At the r²SCAN level, Sr$_2$YHfO$_6$ (P2$_1$/c) shows an energy above the ground-state hull of 107 meV per atom, a cohesion energy of 6.41 eV/atom, a density of states at the Fermi level of 0.71 per eV per atom, a bare Sommerfeld coefficient of 16.7 mJ/(mol K²), a density of 6.09 g cm⁻³ and an energy of formation including the spin-orbit interaction of -3.302 eV/atom.
At the r²SCAN level, Cr2Mn21C6 (P1) shows an energy above the ground-state hull of 90 meV per atom, a cohesion energy of 4.13 eV/atom, a density of states at the Fermi level of 0.45 per eV per atom, a bare Sommerfeld coefficient of 31.0 mJ/(mol K²) and a density of 7.19 g cm⁻³.
According to r²SCAN, V$_{10}$Ge$_7$ (P$\bar{3}$1m) has an energy above the ground-state hull of 27 meV per atom, a cohesion energy of 4.72 eV/atom, a density of states at the Fermi level of 0.60 per eV per atom, a bare Sommerfeld coefficient of 24.0 mJ/(mol K²) and a density of 7.06 g cm⁻³.
According to r2SCAN+rVV10, Ce$_2$PBr$_2$ (P$\bar{3}$m1) has an energy above the ground-state hull of 0.0 meV per atom, a cohesion energy of 5.00 eV/atom, a density of states at the Fermi level of 0.42 per eV per atom, a bare Sommerfeld coefficient of 5.00 mJ/(mol K²) and a density of 5.15 g cm⁻³.
At the r²SCAN level, AgTcF$_6$ (R$\bar{3}$) shows an energy above the ground-state hull of 0.0 meV per atom, a cohesion energy of 3.88 eV/atom, a density of states at the Fermi level of 0.56 per eV per atom, a bare Sommerfeld coefficient of 10.64 mJ/(mol K²) and a density of 4.63 g cm⁻³.
At the PBEsol+DMFT level, Pd2PtAgO6 (Cmmm) shows an electronic specific-heat coefficient γ of 13.20 mJ/(mol K²).
According to PBEsol+DMFT, Ti6Al2C (Fm-3m) has an electronic specific-heat coefficient γ of 67.770 mJ/(mol K²).
At the r²SCAN level, Y$_2$Cu$_2$B$_2$CN (P4mm) shows an energy above the ground-state hull of 65 meV per atom, a cohesion energy of 5.83 eV/atom, a density of states at the Fermi level of 0.22 per eV per atom, a bare Sommerfeld coefficient of 4.16 mJ/(mol K²) and a density of 6.00 g cm⁻³.
At the r²SCAN level, Zr$_2$Pd$_4$ZnAl (P$\bar{3}$m1) shows an energy above the ground-state hull of 15 meV per atom, a cohesion energy of 4.87 eV/atom, a density of states at the Fermi level of 0.61 per eV per atom, a bare Sommerfeld coefficient of 11.60 mJ/(mol K²) and a density of 8.55 g cm⁻³.
According to r2SCAN+rVV10, a-As-Te-Ge-Se (26 at.% Te, 24 at.% Ge and 20 at.% Se, balance As) (remark: a learned potential made the glass) has a vibrational entropy at 300 K of 5.03 k_B per atom and a vibrational zero-point energy of 25.4 meV per atom.
At the PBEsol+DMFT level, NiZnGa (Imma) shows an electronic specific-heat coefficient γ of 2.250 mJ/(mol K²).
At the r²SCAN level, Al$_5$C$_3$N (P6$_3$mc) shows a molar heat capacity at constant volume at 50 K of 5.4 J/(mol K), a molar heat capacity at constant volume at 100 K of 35.1 J/(mol K), a molar heat capacity at constant volume at 200 K of 100.8 J/(mol K), a molar heat capacity at constant volume at 298 K of 144.9 J/(mol K), a molar heat capacity at constant volume at 600 K of 198.0 J/(mol K) and a molar heat capacity at constant volume at 1000 K of 214.2 J/(mol K).
At the PBEsol+DMFT level, Ni4Zn3Al (I4/mmm) (at 5 GPa) shows an electronic specific-heat coefficient γ of 7.600 mJ/(mol K²).
At the r2SCAN+rVV10 level, ordered TaTe$_{0.5}$Se$_{1.5}$ (P$\bar{6}$m2) shows an energy above the ground-state hull of 25 meV per atom, a cohesion energy of 5.33 eV/atom, a density of states at the Fermi level of 0.46 per eV per atom, a bare Sommerfeld coefficient of 3.30 mJ/(mol K²), a density of 8.52 g cm⁻³ and an energy of formation including the spin-orbit interaction of -0.785 eV/atom.
According to a learned potential, harmonic, at constant volume, on a structure that the potential relaxed and DFT didn't, ScGa3O6 (Pna21) has a harmonic phonon heat capacity at 298 K calculated with a machine-learned potential of 182 J/(mol K).
At the PBEsol+DMFT level, a (100) slab of WPt$_2$Ni (~10 Å thick ({110} of the parent tetragonal lattice)) shows an electronic specific-heat coefficient γ of 6.368 mJ/(mol K²).
At the r2SCAN+rVV10 level, indium antimonide-I (InSb) (temperature: 800, phases: both) shows an enthalpy of fusion at 800 K from ab initio molecular dynamics of 52.6 kJ/mol, a crystal-to-liquid volume change at 800 K from ab initio molecular dynamics of -11 %, a ρ$_{melt}$ at T = 800 K from ab initio MD of 6.31 g cm⁻³, an AIMD mean self-diffusion coefficient of the liquid at 800 K of 2.6 10⁻⁵ cm²/s, an electronic DOS at the Fermi energy in the molten state at 800 K (DFT-MD) of 0.46 per eV and atom and an AIMD crystal volume at 800 K of 34.95 Å³/atom.
According to PBEsol+DMFT, Zr$_4$NiSn (I422) has an electronic specific-heat coefficient γ of 21.594 mJ/(mol K²).
At the r²SCAN level, HfRh4In3 (I4/mmm) shows an energy above the ground-state hull of 0.0 meV per atom, a cohesion energy of 5.12 eV/atom, a density of states at the Fermi level of 0.37 per eV per atom, a bare Sommerfeld coefficient of 7.04 mJ/(mol K²), a density of 11.72 g cm⁻³ and an energy of formation including the spin-orbit interaction of -0.705 eV/atom.
At the r²SCAN level, MgAu$_6$Ge (P4/mmm) shows an energy above the ground-state hull of 102 meV per atom, a cohesion energy of 3.37 eV/atom, a density of states at the Fermi level of 0.33 per eV per atom, a bare Sommerfeld coefficient of 6.24 mJ/(mol K²), a density of 15.1 g cm⁻³ and an energy of formation including the spin-orbit interaction of -0.107 eV/atom.
At the r²SCAN level, CoAu$_3$Sn$_6$ (P2$_1$/c) shows an energy above the ground-state hull of 66 meV per atom, a cohesion energy of 3.48 eV/atom, a density of states at the Fermi level of 0.41 per eV per atom, a bare Sommerfeld coefficient of 9.6 mJ/(mol K²), a density of 10.11 g cm⁻³ and an energy of formation including the spin-orbit interaction of -0.025 eV/atom.
At the r²SCAN level, BaPdGe$_2$ (Cmcm) shows an energy above the ground-state hull of 39 meV per atom, a cohesion energy of 4.12 eV/atom, a density of states at the Fermi level of 0.57 per eV per atom, a bare Sommerfeld coefficient of 5.40 mJ/(mol K²) and a density of 6.85 g cm⁻³.
According to r2SCAN+rVV10, Y$_5$BiSb$_4$ (R$\bar{3}$m) has an energy above the ground-state hull of 0.0 meV per atom, a cohesion energy of 4.90 eV/atom, a density of states at the Fermi level of 0.12 per eV per atom, a bare Sommerfeld coefficient of 2.9 mJ/(mol K²), a density of 6.34 g cm⁻³ and an energy of formation including the spin-orbit interaction of -1.352 eV/atom.
At the PBEsol+DMFT level, NbPd$_2$P$_2$ (P$\bar{3}$m1) shows an electronic specific-heat coefficient γ of 6.250 mJ/(mol K²).
According to PBEsol+DMFT, PtNi$_2$ (P$\bar{3}$m1) (same cell size and shape as CoNi$_2$) has an electronic specific-heat coefficient γ of 20.052 mJ/(mol K²).
According to r²SCAN, Hf$_3$GeO$_8$ (P$\bar{4}$3m) has an average atomic volume at 300 K of 10.75 Å³/atom, a density at 300 K of 9.48 g cm⁻³, a B$_{static}$ of 248 GPa, a 0 K bulk modulus of 243 GPa, a 300 K bulk modulus of 241 GPa and a Cp at 300 K of 222 J/(mol K).
At the r²SCAN level, Zr$_3$Mn$_8$Zn (P3m1) shows an energy above the ground-state hull of 62 meV per atom, a cohesion energy of 3.79 eV/atom, a density of states at the Fermi level of 0.72 per eV per atom, a bare Sommerfeld coefficient of 20.3 mJ/(mol K²) and a density of 6.75 g cm⁻³.
According to r²SCAN, Hf$_2$CrFe$_3$ (R$\bar{3}$m) has an energy above the ground-state hull of 94 meV per atom, a cohesion energy of 5.13 eV/atom, a density of states at the Fermi level of 0.78 per eV per atom, a bare Sommerfeld coefficient of 11.04 mJ/(mol K²), a density of 11 g cm⁻³ and an energy of formation including the spin-orbit interaction of -0.103 eV/atom.
According to r²SCAN, Rb$_2$Ti$_6$O$_{13}$ (rubidium hexatitanate) (C2/m) has an entropy of lattice vibrations at 50 K of 25 J/(mol K), an entropy of lattice vibrations at 100 K of 94 J/(mol K), an entropy of lattice vibrations at 200 K of 256 J/(mol K), an entropy of lattice vibrations at 298 K of 399 J/(mol K), an entropy of lattice vibrations at 600 K of 712 J/(mol K) and an entropy of lattice vibrations at 1000 K of 966 J/(mol K).
At the r2SCAN+U level, wolframite-type manganese tungstate (MnWO4) shows an average atomic volume at 300 K of 11.72 Å³/atom, a density at 300 K of 7.15 g cm⁻³, a B$_{static}$ of 138 GPa, a 0 K bulk modulus of 135 GPa, a 300 K bulk modulus of 132 GPa and a Cp at 300 K of 113.4 J/(mol K). Experimentally, MnWO4 (P2/c) has a volume of 11.58 Å³/atom (diffraction), a density of 7 g/cm³ (huebnerite), a bulk modulus of 131 GPa (single crystal, high-pressure single-crystal diffraction of Macavei and Schulz) and a heat capacity of 29.7 cal/(mol K) (298 K).
According to r²SCAN, KBC$_4$N$_4$ (I4$_1$/a) has an entropy of lattice vibrations at 50 K of 30 J/(mol K), an entropy of lattice vibrations at 100 K of 84 J/(mol K), an entropy of lattice vibrations at 200 K of 167 J/(mol K), an entropy of lattice vibrations at 298 K of 230 J/(mol K), an entropy of lattice vibrations at 600 K of 361 J/(mol K) and an entropy of lattice vibrations at 1000 K of 470 J/(mol K).
At the r²SCAN level, Ta$_3$GeC (Cmcm) shows an energy above the ground-state hull of 0.0 meV per atom, a cohesion energy of 7.64 eV/atom, a density of states at the Fermi level of 0.36 per eV per atom, a bare Sommerfeld coefficient of 4.30 mJ/(mol K²), a density of 14.35 g cm⁻³ and an energy of formation including the spin-orbit interaction of -0.576 eV/atom.